Simulation summary

Q: What does r2SCAN+rVV10 give for defect chalcopyrite cadmium selenogallate?
A: The V/N is 26 Å3/atom.
Experiment gives it a volume of 25.28 Å³/atom (diffraction).

Q: What does optB86b-vdW give for ScAlCO [#166]?
A: The V/N is 12 Å3/atom.
Experiment gives it a volume of 11.55 Å³/atom (293 K, diffraction).

Q: What does LDA give for α-cristobalite SiO2 [P41212]?
A: The V/N is 14 Å3/atom.
In experiments on it, the volume is 14.36 Å³/atom (301 K, diffraction).

Task: estimate the RPBE result for NbVMo [#107].
Answer: V/N 16 Å3/atom

Task: estimate the PBE+D3(BJ) result for ZnBr2 [R-3m].
Answer: V/N 25 Å3/atom
Experimentally, ZnBr2 (I41/acd) has a volume of 29.42 Å³/atom (diffraction).

Task: estimate the r²SCAN result for LuNiP [#187].
Answer: V/N 16 Å3/atom

Q: What does r²SCAN give for hafnium(III) nitride (HfN) [#194]?
A: The V/N is 12 Å3/atom.
Experiment gives HfN (Fm-3m) a volume of 11.53 Å³/atom (diffraction).

Task: estimate the r²SCAN result for Ba$_{2}$HfSbO$_{6}$ [#160].
Answer: V/N 15 Å3/atom